Simulation summary

Ag5Y (space group #123) by GGA-PBEsol → volume 18.8 Å³ per atom
ZrTi5C4 (space group P3m1) by r²SCAN → volume 12.9 Å³ per atom
HgIn2Se4 (space group I-4) by revTPSS → volume 29.2 Å³ per atom; vs measured: volume 28.00 Å³/atom (diffraction)
ZrSn3S6Te2 (space group #156) by r2SCAN+D3(BJ)+SOC → volume 25.0 Å³ per atom
Gd3Os2O10 (space group #2) by r²SCAN → volume 12.2 Å³ per atom
Sc2TlB3 (space group P-6m2) by r²SCAN → volume 13.6 Å³ per atom
In3N2As (space group #119) by PET-OMAD-S (machine-learned potential) → volume 19.1 Å³ per atom
Co6HfGe4 (space group #187) by HSE → volume 12.4 Å³ per atom